Computed values

- Be<sub>2</sub>RuTi [#225]: r²SCAN crystallographic density D<sub>x</sub> 6.11 g/cc, cohesive energy E<sub>c</sub> 4.96 eV per atom, electronic density of states at the Fermi level N(E<sub>F</sub>) 0.66 per eV per atom
- MnOF [#122]: r²SCAN+U crystallographic density D<sub>x</sub> 4.62 g/cc, formation energy with respect to competing phases 6 meV atom⁻¹
- PtYP [#194]: r²SCAN crystallographic density D<sub>x</sub> 9.19 g/cc, cohesive energy E<sub>c</sub> 5.91 eV per atom, electronic density of states at the Fermi level N(E<sub>F</sub>) 0.308 per eV per atom
- Rb2TiSiO5 [C2/m]: r²SCAN crystallographic density D<sub>x</sub> 3.10 g/cc, formation energy with respect to competing phases 42 meV atom⁻¹, cohesive energy E<sub>c</sub> 5.56 eV per atom
- K2O [R-3m]: rev-vdW-DF2 crystallographic density D<sub>x</sub> 2.13 g/cc, formation energy with respect to competing phases 58 meV atom⁻¹; vs measured: K2O (CaF2 type, Fm-3m): density = 2.32 g/cm³
- Sn<sub>3</sub>Zr<sub>5</sub>S [#193]: r²SCAN crystallographic density D<sub>x</sub> 7.38 g/cc, formation energy with respect to competing phases -69 meV atom⁻¹, cohesive energy E<sub>c</sub> 5.56 eV per atom, electronic density of states at the Fermi level N(E<sub>F</sub>) 0.40 per eV per atom
- Be<sub>2</sub>LiO<sub>2</sub> [#166]: r²SCAN+rVV10 crystallographic density D<sub>x</sub> 2.35 g/cc, cohesive energy E<sub>c</sub> 5.16 eV per atom, electronic density of states at the Fermi level N(E<sub>F</sub>) 0.093 per eV per atom
- BiTeI [P3m1]: r²SCAN+D4 crystallographic density D<sub>x</sub> 6.57 g/cc, formation energy with respect to competing phases -31 meV atom⁻¹; vs measured: density = 6.91 g/cm³ (experimental density)
- InCa<sub>2</sub>RbI<sub>6</sub> [#11]: r²SCAN+rVV10 crystallographic density D<sub>x</sub> 4.32 g/cc, formation energy with respect to competing phases 9 meV atom⁻¹, cohesive energy E<sub>c</sub> 3.22 eV per atom
- Y3Ni4In13 [Pm-3n]: r²SCAN crystallographic density D<sub>x</sub> 7.73 g/cc, formation energy with respect to competing phases 19 meV atom⁻¹, cohesive energy E<sub>c</sub> 3.50 eV per atom, electronic density of states at the Fermi level N(E<sub>F</sub>) 0.36 per eV per atom
- CdHgSeTe [#25]: PBEsol crystallographic density D<sub>x</sub> 6.856 g/cc, nearest-neighbor distance averaged over all atoms 2.702 Å, a-axis lattice constant 4.473 Å, cell length b 4.475 Å, lattice parameter c 6.287 Å, average distance from the Hg site to its 4 nearest neighbors 2.742 Å
- Ca<sub>2</sub>Sr<sub>4</sub>Se<sub>3</sub>Cl<sub>6</sub> [#157]: r²SCAN+rVV10 crystallographic density D<sub>x</sub> 3.44 g/cc, formation energy with respect to competing phases 60 meV atom⁻¹, cohesive energy E<sub>c</sub> 4.52 eV per atom
- AuBaSF [#67]: r²SCAN+rVV10 crystallographic density D<sub>x</sub> 7.34 g/cc, formation energy with respect to competing phases -41 meV atom⁻¹, cohesive energy E<sub>c</sub> 4.79 eV per atom
- Ni3OsIr2Pt2 [Pmm2]: r²SCAN crystallographic density D<sub>x</sub> 17.90 g/cc, formation energy with respect to competing phases 95 meV atom⁻¹, cohesive energy E<sub>c</sub> 5.94 eV per atom, electronic density of states at the Fermi level N(E<sub>F</sub>) 0.97 per eV per atom
- Fe<sub>2</sub>LaP<sub>2</sub> [#139]: PBEsol crystallographic density D<sub>x</sub> 6.792 g/cc, nearest-neighbor distance averaged over all atoms 2.367 Å, a-axis lattice constant 3.785 Å, lattice parameter c 10.67 Å, average distance from the Fe site to its 4 nearest neighbors 2.181 Å; vs measured: a = 3.838, c = 11.006 Å (295 K)
- SnMgF<sub>6</sub> [#225]: LDA crystallographic density D<sub>x</sub> 3.61 g/cc
- UNpSe5 [Pmmn]: r²SCAN crystallographic density D<sub>x</sub> 8.79 g/cc, cohesive energy E<sub>c</sub> 4.62 eV per atom, electronic density of states at the Fermi level N(E<sub>F</sub>) 0.38 per eV per atom
- PbTa2S3 [P-6m2]: r²SCAN+rVV10 crystallographic density D<sub>x</sub> 9.44 g/cc, formation energy with respect to competing phases 15 meV atom⁻¹, cohesive energy E<sub>c</sub> 5.85 eV per atom, electronic density of states at the Fermi level N(E<sub>F</sub>) 0.22 per eV per atom
- Bi2CuS2Cl3 [C2/m]: vdW-DF3-opt2 crystallographic density D<sub>x</sub> 6.10 g/cc, formation energy with respect to competing phases 14 meV atom⁻¹
- Mn3Al8O18 [P2/c]: r²SCAN+U crystallographic density D<sub>x</sub> 4.36 g/cc, formation energy with respect to competing phases 33 meV atom⁻¹
- FeSrO<sub>4</sub> [#88]: r²SCAN+U crystallographic density D<sub>x</sub> 4.18 g/cc, formation energy with respect to competing phases 213 meV atom⁻¹
- α-Mg<sub>3</sub>Sb<sub>2</sub>: r²SCAN+rVV10 crystallographic density D<sub>x</sub> 4.06 g/cc, cohesive energy E<sub>c</sub> 2.69 eV per atom; vs measured: density = 3.99 g/cm³ (hexagonal, 298 K)
- HfCrS<sub>3</sub> [#33]: r²SCAN crystallographic density D<sub>x</sub> 5.60 g/cc, formation energy with respect to competing phases 127 meV atom⁻¹, cohesive energy E<sub>c</sub> 5.06 eV per atom
- Cs2CdSn4 [Imm2]: r²SCAN+rVV10 crystallographic density D<sub>x</sub> 4.33 g/cc, formation energy with respect to competing phases 60 meV atom⁻¹, cohesive energy E<sub>c</sub> 2.62 eV per atom
- BaLaCuO2(BO3) [P4bm]: r²SCAN crystallographic density D<sub>x</sub> 6.12 g/cc, formation energy with respect to competing phases -21 meV atom⁻¹, cohesive energy E<sub>c</sub> 6.09 eV per atom
- Cd<sub>2</sub>SeS [#26]: r²SCAN+rVV10 crystallographic density D<sub>x</sub> 5.23 g/cc, formation energy with respect to competing phases 3 meV atom⁻¹, cohesive energy E<sub>c</sub> 2.86 eV per atom
- PtPb<sub>2</sub>I<sub>6</sub> [#14]: r²SCAN+rVV10 crystallographic density D<sub>x</sub> 6.51 g/cc, cohesive energy E<sub>c</sub> 2.85 eV per atom
- Zr2Cr3Si3H [P4/nmm]: r²SCAN crystallographic density D<sub>x</sub> 5.51 g/cc, cohesive energy E<sub>c</sub> 4.74 eV per atom, electronic density of states at the Fermi level N(E<sub>F</sub>) 0.33 per eV per atom
- Ag<sub>3</sub>O [#167]: r²SCAN crystallographic density D<sub>x</sub> 8.93 g/cc, cohesive energy E<sub>c</sub> 2.84 eV per atom, electronic density of states at the Fermi level N(E<sub>F</sub>) 0.43 per eV per atom
- Cs2SnGeI6 [Fm-3m]: r²SCAN+rVV10 crystallographic density D<sub>x</sub> 4.63 g/cc, formation energy with respect to competing phases 16 meV atom⁻¹, cohesive energy E<sub>c</sub> 2.74 eV per atom
- BeHPO4·5H2O [P1]: r²SCAN crystallographic density D<sub>x</sub> 1.85 g/cc, formation energy with respect to competing phases 21 meV atom⁻¹, cohesive energy E<sub>c</sub> 4.08 eV per atom
- HfCe<sub>2</sub>B<sub>6</sub>C<sub>3</sub> [#191]: r²SCAN crystallographic density D<sub>x</sub> 7.07 g/cc, formation energy with respect to competing phases 27 meV atom⁻¹, cohesive energy E<sub>c</sub> 6.85 eV per atom, electronic density of states at the Fermi level N(E<sub>F</sub>) 0.40 per eV per atom